{"formula": "YAg2", "sg": "No. 139", "xc": "DFT (r2SCAN)", "electron-phonon resistivity at 300 K [micro-ohm cm]": 11.0}
{"formula": "LaCo2B2", "sg": "No. 139", "case": "(001) biaxial strain, ε∥ = -3%, ε⊥ = 0", "xc": "DFT (PBEsol)", "electron-phonon resistivity at 300 K [micro-ohm cm]": 17.1, "experiment": "unstrained LaCo2B2 (I4/mmm): resistivity = 70 μΩ cm (polycrystal, 300 K, DC four-probe)"}
{"formula": "Zr10Ga6C", "sg": "No. 162", "xc": "DFT (r2SCAN)", "electron-phonon resistivity at 300 K [micro-ohm cm]": 140.0}
{"formula": "PdLiIn2", "sg": "No. 225", "xc": "DFT (PBEsol)", "electron-phonon resistivity at 300 K [micro-ohm cm]": 9.9}
{"formula": "Sc2TiN2", "sg": "No. 166", "xc": "DFT (PBEsol)", "electron-phonon resistivity at 300 K [micro-ohm cm]": 24.0}
{"formula": "HoCd3", "sg": "No. 63", "xc": "DFT (r2SCAN)", "electron-phonon resistivity at 300 K [micro-ohm cm]": 18.0}
{"formula": "TiNb2Mo3", "sg": "Amm2", "xc": "DFT (r2SCAN)", "electron-phonon resistivity at 300 K [micro-ohm cm]": 17.2}
{"formula": "Y2RuIrIn", "sg": "Imm2", "xc": "PBEsol + spin-orbit coupling", "electron-phonon resistivity at 300 K [micro-ohm cm]": 51.0}
{"formula": "Heusler YPd2Sn", "xc": "PBEsol + spin-orbit coupling", "electron-phonon resistivity at 300 K [micro-ohm cm]": 94.0, "experiment": "resistivity = 70.45 μΩ cm (polycrystal, 300 K, ac van der Pauw four-probe)"}
{"formula": "PtNiSi", "sg": "No. 156", "case": "under uniaxial strain of +3.6% in the [1-100] direction", "xc": "DFT (PBEsol)", "electron-phonon resistivity at 300 K [micro-ohm cm]": 12.7, "experiment": "unstrained PtNiSi (P-62m): resistivity = 273 μΩ cm (polycrystal, 300 K, four-probe)"}
{"formula": "Nb3Mo5", "sg": "No. 99", "xc": "DFT (r2SCAN)", "electron-phonon resistivity at 300 K [micro-ohm cm]": 6.1}
{"formula": "ZrV3B4", "sg": "No. 25", "case": "keeping the ZrTa3B4 lattice", "xc": "DFT (r2SCAN)", "electron-phonon resistivity at 300 K [micro-ohm cm]": 52.7}
{"formula": "TiNbAlC", "sg": "P-3m1", "xc": "DFT (r2SCAN)", "electron-phonon resistivity at 300 K [micro-ohm cm]": 20.2, "experiment": "TiNbAlC (P63/mmc): resistivity = 78 μΩ cm (300 K)"}
{"formula": "CuNiSb2", "sg": "No. 164", "xc": "DFT (r2SCAN)", "electron-phonon resistivity at 300 K [micro-ohm cm]": 9.2}
{"formula": "YAuAl3", "sg": "I4mm", "xc": "DFT (r2SCAN)", "electron-phonon resistivity at 300 K [micro-ohm cm]": 18.0}
{"formula": "Rh2Ga2Ge", "sg": "No. 164", "xc": "DFT (PBEsol)", "electron-phonon resistivity at 300 K [micro-ohm cm]": 30.6}
{"formula": "Ta2Mo2CN3", "sg": "No. 25", "xc": "DFT (r2SCAN)", "electron-phonon resistivity at 300 K [micro-ohm cm]": 25.4}
{"formula": "LaZn3Ge", "sg": "Cmcm", "xc": "DFT (r2SCAN)", "electron-phonon resistivity at 300 K [micro-ohm cm]": 21.0}
{"formula": "La3As2Te", "sg": "No. 164", "xc": "DFT (r2SCAN)", "electron-phonon resistivity at 300 K [micro-ohm cm]": 25.0}
{"formula": "hexagonal MoP", "xc": "DFT (r2SCAN)", "electron-phonon resistivity at 300 K [micro-ohm cm]": 11.1}
{"formula": "BaCaRh2Ge2", "sg": "No. 99", "xc": "DFT (r2SCAN)", "electron-phonon resistivity at 300 K [micro-ohm cm]": 43.8}
{"formula": "NiCu3", "sg": "No. 47", "xc": "DFT (r2SCAN)", "electron-phonon resistivity at 300 K [micro-ohm cm]": 2.9, "experiment": "Cu0.75Ni0.25 (alloy, Fm-3m): resistivity = 30.6 μΩ cm (polycrystal, 293 K, annealed, nominal composition)"}
{"formula": "NbAuIn2", "sg": "No. 123", "xc": "DFT (r2SCAN)", "electron-phonon resistivity at 300 K [micro-ohm cm]": 12.9}
{"formula": "Nb2SnC MAX phase", "xc": "PBEsol + spin-orbit coupling", "electron-phonon resistivity at 300 K [micro-ohm cm]": 15.0, "experiment": "resistivity = 57.7 μΩ cm (211 MAX phase, 300 K)"}